Calculated properties

Within r²SCAN, SrPdTeO6 [P312] (at 600 K) is found to have a median heat-carrier MFP of 14 nm, a median speed of heat-carrying phonons of 2.7 km s⁻¹ and a median τph (heat carriers) of 5.7 ps.
Within r²SCAN, Ti5Fe4Ag [P4/mmm] is found to have a volume of 14.0 A^3/atom.
SrLaMnTaO6 [Pc] was studied in r²SCAN+U, where its antiferromagnetic ordering temperature equals 6.9 K, its mean-field transition temperature TMF equals 12 K and its paramagnetic Curie–Weiss temperature equals -27 K.
A (100) slab of ZrAg2 [I4/mmm] (5.3 Å film) was studied in r²SCAN+SOC, where its electron work function equals 3.99 eV.
MoBr3 [P63/mcm] (at 600 K) was studied in r²SCAN+U+rVV10, where its median vg (heat carriers, highest-κ direction) equals 2.6 km s⁻¹ and its median phonon lifetime (heat-carrying modes, κ_max direction) equals 3.0 ps.
Within r²SCAN, Co17Al15 [P4/mmm] is found to have a mass per unit volume of 6.44 g/cm³, a signed distance to the hull of all other phases (positive above) of 11 meV per atom, a cohesive energy of 4.69 eV atom⁻¹ and a density of states at the Fermi energy of 0.34 per eV per atom.
Within r²SCAN, the (10-10) surface of Ti6Pb2O [P-3m1] (ending in TiPb over 2 Ti) is found to have a surface energy per unit area of 1.22 J/m2.
Ag2MgSnS4 [I-42m] was studied in r²SCAN+rVV10, where its net magnetic moment μ equals 0.00 μB/atom.
Mg3VO4 [Cmmm] was studied in HSE, where its computed min. direct gap equals 3.25 eV.
Within r²SCAN, Pd6PtIn [C2/m] is found to have an elastic modulus c44 of 70.0 GPa, an elastic modulus c55 of 42.3 GPa, an elastic modulus c66 of 83.7 GPa, an elastic modulus c15 of -26.0 GPa, an elastic modulus c25 of 5.9 GPa and an elastic modulus c35 of 25.7 GPa.
Within r²SCAN+rVV10, a film of CaS (100) on RbLuS2 (10-11), fit 2 is found to have a separation work of 0.328 J/m2, a minimum distance across the interface d_min of 2.99 Å and an interface dipole of 1.24 eV.
Within r²SCAN, Na2MnV2S6 [C2/m] is found to have a manganese 3d density of states at the Fermi energy per eV per manganese atom of 0.018, a vanadium 3d density of states at the Fermi energy per eV per vanadium atom of 0.88 and a sulfur 3p density of states at the Fermi energy per eV per sulfur atom of 0.12.
Cr2TaMoC4 [Pmm2] (-1.5% uniaxial strain along [010]) was studied in LDA, where its computed electronic band gap equals 0.00 eV.
NiAs-type MoN (+3.6% shear strain between [11-20] and [1-100]) was studied in MS2, where its electronic density of states near the Fermi level (within about 0.2 eV) equals 0.469 states/eV per atom and its Fermi velocity averaged over the Fermi surface equals 6.907 10⁵ m/s.
Cs2MgVCl6 [P-3m1] was studied in r²SCAN+U+rVV10, where its absolute value of the nuclear quadrupole coupling constant of magnesium equals 1.28 MHz, its highest NQR transition frequency for Mg equals 0.384 MHz, its electric field gradient (EFG) Vzz at vanadium nuclei equals -0.164 ×10²¹ V/m², its EFG asymmetry (V) equals 0.02, its absolute value of the nuclear quadrupole coupling constant of vanadium equals 0.206 MHz and its highest NQR transition frequency for V equals 0.044 MHz.
Within r²SCAN+U, YNiF6 [P-1] is found to have a ΔEf of -3.10 eV atom⁻¹.
Within r²SCAN, BeHf6N4 [C2/m] is found to have a mass per unit volume of 12.86 g/cm³, a signed distance to the hull of all other phases (positive above) of 115 meV per atom, a cohesive energy of 6.92 eV atom⁻¹ and a density of states at the Fermi energy of 0.29 per eV per atom.
Within r²SCAN, Sc4GaGeC2 [P-6m2] is found to have a CIELAB lightness L* of 77, an a* value of 0.00, a color parameter b* of 10 and a C* of 10.
Within HSE, a (001) slab of C8H7NdO9 [P-1] (terminated by O (out of HO) over O, half a plane of C, H, H (out of HO) and HO, from the bulk band edges) (remark: 4f levels left out) is found to have a surface electron affinity of 3.88 eV.
KCdCl2Br [P4/mmm] was studied in rSCAN (remark: doubtful), where its hole effective mass (harmonic mean over directions) equals 0.564 m_e.
Within r²SCAN, La4AuIn12 [Im-3m] is found to have a ΔEf of -0.59 eV atom⁻¹.
Within r²SCAN+rVV10, Sn5GeCl12 [C2/m] is found to have a mean net atomic charge of Sn from Bader analysis of 1.34 e, a mean net atomic charge of Ge from Bader analysis of 1.19 e and a mean net atomic charge of Cl from Bader analysis of -0.66 e.
Within r²SCAN, NdP5 [P21/m] (at 600 K) is found to have a frequency at 50% cumulative lattice thermal conductivity for 100 nm grains of 67 1/cm and a frequency at 90% cumulative lattice thermal conductivity for 100 nm grains of 160 1/cm.
Ta2Nb10SnC4P7 [P-6m2] was studied in r²SCAN, where its ΔEf equals -0.87 eV atom⁻¹.
An Al monovacancy in ZnAl10O16 [R3m] (site 3a at 0 0 0.62) was studied in r²SCAN with HSE06 band edges, where its emission linewidth at 300 K for electron capture by the -2 charge state equals 0.85 eV.
Within r²SCAN+rVV10, a film of AuZn (110) on Cu (111), fit 3 is found to have a separation work of 2.89 J/m2, a minimum distance across the interface d_min of 2.47 Å and a contact potential difference of -0.0420 eV.
Tm2OsB6 [Pbam] was studied in r²SCAN, where its Tm 5d orbital occupancy per atom equals 2.1, its Tm 5d-band center vs. EF (occupied states) equals -4.43 eV, its Os 5d orbital occupancy per atom equals 6.7, its Os 5d-band center vs. EF (occupied states) equals -3.80 eV, its B 2p orbital occupancy per atom equals 2.5 and its B 2p-band center vs. EF (occupied states) equals -4.80 eV.
Within r²SCAN+rVV10, C4H12NBr [P4/nmm] is found to have a shear modulus μ of 8 GPa and a Young modulus of 21 GPa.
Y2Co2Ru [C2/c] was studied in r²SCAN, where its electric field gradient (EFG) Vzz at ruthenium nuclei equals -3.31 ×10²¹ V/m², its EFG asymmetry (Ru) equals 0.57, its absolute value of the nuclear quadrupole coupling constant of ruthenium equals 36.8 MHz and its highest NQR transition frequency for Ru equals 10.5 MHz.
V2Ru3Ir3 [Pm] was studied in r²SCAN, where its volume equals 13.6 A^3/atom.
Measurements on C4H5NO3 (P212121) find a volume of 9.41 Å³/atom (133 K, diffraction). Within rVV10, C4H5NO3 [P212121] is found to have a volume of 9.1 A^3/atom.
A (010) slab of Ba2YGaTe5 [Cmc21] (terminated by YTe over Te, from the bulk band edges) was studied in r²SCAN+rVV10, where its surface ionization energy equals 5.12 eV.